r²SCAN run on YZrAl₃C₄ [P6₃mc] finished: average volume per atom = 12.7 Å^3/atom
MACE-MPA-0 (machine-learned potential) run on VMn [Pm-3m] finished: average volume per atom = 11.9 Å^3/atom [observed: volume 12.19 Å³/atom (diffraction)]
r²SCAN run on LuTi₃H₈ [Pm3̄m] finished: average volume per atom = 7.9 Å^3/atom
r²SCAN run on KIn2Bi3 [P-421m] finished: average volume per atom = 34.0 Å^3/atom